Task: estimate the r²SCAN result for B2 CoAl (remark: without LO-TO splitting).
Answer: highest zone-center phonon 348 cm⁻¹

Task: estimate the PBEsol result for PtAs2 (Pa-3).
Answer: bulk modulus 157 GPa
In the lab, it shows a bulk modulus of 224 GPa (cubic pyrite, powder, synchrotron X-ray diffraction in diamond anvil cell).

Q: What does r²SCAN+rVV10 give for CuTh2Te6 (P2_1/m)?
A: The volume is 31 Å³ per atom.

Q: What does r²SCAN give for LiOH (R3m)?
A: The density is 1.74 g/cm³ and the cohesive energy is 3.84 eV/atom.
Experiment gives LiOH (P4/nmm) a density of 1.46 g/cm³ (293 K) and a cohesive energy of 1111.1 kJ/mol, or 3.8387 eV per atom (298 K).

Q: What does r²SCAN give for W2CuAl2 (I4/mmm)?
A: The density is 10.97 g/cm³, the energy above competing phases is 89 meV/atom, the cohesive energy is 5.47 eV/atom and the states at Fermi level is 0.41 per eV per atom.

Q: What does r²SCAN give for LaZn5 (P6/mmm)?
A: The density is 7.22 g/cm³, the energy above competing phases is 0 meV/atom and the states at Fermi level is 0.35 per eV per atom.

Q: What does r²SCAN+rVV10 give for pyrite-type MgO2?
A: The volume is 9 Å³ per atom.

Q: What does r²SCAN give for SbTe3 (R-3m) (element: Te)?
A: The mean screening shift of Te 3d5/2 is 0.20 eV.

Q: What does GW (G0W0 from PBE) give for γ-HAlO2 (Cmc2_1)?
A: The theoretical smallest direct gap is 8.118 eV.

Q: What does r²SCANh give for GaSbO4 (I4_1md)?
A: The theoretical least direct gap is 2.79 eV, the theoretical band gap with spin-orbit coupling is 2.79 eV, the density is 6.65 g/cm³ and the energy above competing phases is -106 meV/atom.
Experimentally, GaSbO4 (tetragonal, P42/mnm) has a density of 6.57 g/cm³.

Task: estimate the r²SCAN result for KCl.
Answer: volume 31 Å³ per atom
When it is measured, the volume is 31.08 Å³/atom (298 K, diffraction).

Q: What does r²SCAN give for Sr2Ru2Ge (Immm)?
A: The volume is 23 Å³ per atom.